Calculated properties

1. tetragonal MgZn<sub>2</sub>O<sub>3</sub> (space group I4/mmm), at 1.5 GPa: BLYP+D3(BJ) calculated electronic band gap 1.79 eV; vs lab value: MgZn2O3 (alloy, P63mc): band gap 3.99 eV (film, optical transmission)
2. Ni2CrTi3(PO4)6 (space group R3): HSE06 calculated electronic band gap 1.45 eV
3. orthorhombic LiNb<sub>2</sub>O<sub>5</sub> (space group Cmcm): r2SCAN calculated electronic band gap 0.00 eV
4. monoclinic Al<sub>2</sub>Ti<sub>2</sub>O<sub>7</sub> (space group C2/c), +0.75% [001] uniaxial strain: HSE12 calculated electronic band gap 5.82 eV